Task: estimate the PBEsol result for double perovskite Ba2NbO6Sc [Fm-3m].
Answer: lowest ω_opt(Γ) (< 0 if imaginary) 81.81 cm⁻¹

Task: estimate the r2SCAN+rVV10 result for the C4H4CdN4O6(100) surface [P21/c] (terminated by half a plane of O, with N, O, O, O, H, H, half a plane of O and H beneath, from the bulk band edges).
Answer: surface electron affinity 4.82 eV

Task: estimate the r2SCAN+rVV10 result for C11H9CuIN3O [P-1].
Answer: elastic constant C24 0.2 GPa, elastic constant C25 0.2 GPa, elastic constant C26 -1.5 GPa, elastic constant C34 -2.6 GPa, elastic constant C35 3.0 GPa and elastic constant C36 -0.1 GPa

Task: estimate the r²SCAN result for Ba2FeInO5 [Imma].
Answer: molecular-field ordering temperature 892 K, paramagnetic Curie–Weiss temperature -893 K, magnon bandwidth 98 meV, highest magnon speed 44 km/s and velocity of the slowest spin waves 3.7 km/s

Task: estimate the r2SCAN+rVV10 shifted to the HSE06 gap result for AgCl6K2Sb [P-1].
Answer: threshold energy for direct absorption of 1 per micrometer 3.50 eV, calculated absorption onset relative to the band gap 0.86 eV, threshold energy for direct absorption of 10 per micrometer 3.53 eV, coefficient of direct absorption for 589 nm light 0.00 per μm and ideal solar conversion efficiency of a 0.5 micron thick PV cell without phonon-assisted absorption 0.9 %

Q: What does HSE06 give for a Ge substitutional on Si (Ge_{Si}) in HfSiO4 glass (remark: this method failed its lab check; a learned potential made the glass; the carrier often lies away from the defect)?
A: The site-to-site standard deviation of the ε(+1/0) transition level relative to the valence band maximum is 0.30 eV.

Task: estimate the r2SCAN+U result for Cu6La12O25 [C2].
Answer: G-modulus 68 GPa and elastic modulus 175 GPa

Q: What does r²SCAN give for Cr3MnNb2 [P63/mmc]?
A: The smallest chromium–chromium separation d_min is 2.35 Å, the NN Cr–Mn separation is 2.52 Å and the NN Nb–Mn separation is 2.85 Å.

Q: What does MS0 give for CSi5 [C222] (+4.5% biaxial strain in the (010) plane, other dimensions held)?
A: The strain-induced change in total energy is 56.68 meV/atom and the average in-plane stress (tensile positive) is 11.29 GPa.

Task: estimate the r²SCAN result for ScPt3Ga2 [P63/mmc].
Answer: ⟨V_Bader⟩(Sc) 10.3 Å³, ⟨V_Bader⟩(Pt) 20.5 Å³ and ⟨V_Bader⟩(Ga) 12.1 Å³

Q: What does r2SCAN + spin-orbit coupling give for CuMn4AlSe8 [F-43m]?
A: The m_L(Cu) with spins along the a direction is 0.011 μB and the m_L(Mn) with spins along the a direction is 0.015 μB.

Q: What does r2SCAN+D3 give for Br5RbSn2 [I4/mcm]?
A: The unit-cell edge length a is 8.383 Å and the length of lattice vector c is 14.723 Å.
In experiments on it, a = 8.433, c = 14.735 Å (tetragonal, (NH4)Pb2Br5 type, 295 K, neutron powder diffraction).